Computed values

Within r2SCAN+SOC, Hf₆SnBi₂ in P6̄2m is found to have a computed band gap of 0.00 eV.
Na₃Ag₃CuCl₈ in C2/m was studied in HSE06, where its computed band gap equals 2.01 eV.
In experiments on FeCO3 (R-3c), the shear modulus is 51 GPa (siderite), the Poisson's ratio is 0.32 (siderite, isotropic polycrystal average), the C11 is 229 GPa (by Brillouin spectroscopy), the C12 is 112 GPa (by Brillouin spectroscopy) and the C13 is 75 GPa (by Brillouin spectroscopy). In experiments on FeCO3 (siderite, R-3c), the Young's modulus is 125 GPa (film, 298 K, average, polycrystalline corrosion scale grown on carbon steel, Vickers micro-indentation). Within MS2, siderite (FeCO3) in R-3c is found to have a modulus of elasticity in shear (isotropic) of 114 GPa, a tensile modulus (isotropic) of 278 GPa, a ν (polycrystalline) of 0.221, a c11 of 400 GPa, a c12 of 94.0 GPa and a c13 of 96.4 GPa.
cubic Mg₂Si was studied in r2SCAN's bands fitted to HSE06's (with spin-orbit coupling), where its HSE06+SOC band gap of the bands used equals 0.55 eV.
Ba₂AmB₆O₁₂ in R3̄ was studied in r2SCAN shifted to the HSE06 gap, where its computed E_onset − Eg equals 0.97 eV, its E_onset (direct absorption, α = 10/μm) equals 3.05 eV, its direct optical absorption coefficient α at λ = 589 nm equals 0.54 per μm and its ideal solar conversion efficiency of a 0.5 micron thick PV cell without phonon-assisted absorption equals 14.3 %.
Within HSE06, EuClF in P4/nmm is found to have a computed smallest valence-to-conduction band separation at the same k-point of 3.14 eV.
a hexagonal MoS₂(0001)/α-Al₄SiC₄(101̄0) junction was studied in r2SCAN+rVV10 with HSE06 band edges, where its ΔEv (MoS₂ relative to Al₄SiC₄) equals 0.17 eV and its ΔEc (MoS₂ relative to Al₄SiC₄) equals -0.32 eV.
Ga₂SnTe in I4̄2d (temperature: 300) was studied in Boltzmann equation in the hybrid HSE06, where its average lattice thermal conductivity at 300 K from the Boltzmann transport equation (HSE06) equals 8.37 W/m-K, its HSE06 Boltzmann-transport lattice thermal conductivity κl along the poorest-conducting direction at 300 K equals 7.67 W/m-K, its HSE06 Boltzmann-transport lattice thermal conductivity anisotropy (highest/lowest direction) at 300 K equals 1.14, its average phonon linewidth-to-frequency ratio at 300 K from the Boltzmann transport equation with HSE06 equals 1.23 % and its ratio of coherences' conductivity κC to total lattice thermal conductivity at 300 K (Boltzmann equation, HSE06) equals 1.53 %.
Within r2SCAN+U+rVV10, NiMn₅Cl₁₂ in C2/m is found to have a site-averaged Ni spin moment (incl. induced contributions) of 2 μB.
Within HSE06 + SOC, ZnIn₂Te₄ in P4̄2m is found to have an a-axis electrical conductivity per relaxation time σ/τ of the undoped material at 600 K of 2.3e-05 ×10¹⁸ per Ω m s, an a-axis electrical conductivity per relaxation time σ/τ of the undoped material at 900 K of 0.0028 ×10¹⁸ per Ω m s, an intrinsic c-axis conductivity normalised by the relaxation time τ at 600 K of 2.4e-05 ×10¹⁸ per Ω m s and an intrinsic c-axis conductivity normalised by the relaxation time τ at 900 K of 0.0029 ×10¹⁸ per Ω m s.
Within r2SCAN+rVV10, GeO in Pbcm is found to have an in-plane electron effective mass of 0.45 mₑ, an n-type DOS effective mass of 1.3 mₑ, a Nc at 300 K of 3.8e+19 cm⁻³, an energy separation to the next conduction band of 0.00 eV, an effective hole mass of 1.8 mₑ and a hole effective mass parallel to the layers of 3.3 mₑ.
Within r2SCAN+rVV10, K3TaPo4 in I-43m is found to have a Ta–Po nearest-neighbor distance of 2.71 angstrom and a K–Po nearest-neighbor distance of 3.52 angstrom.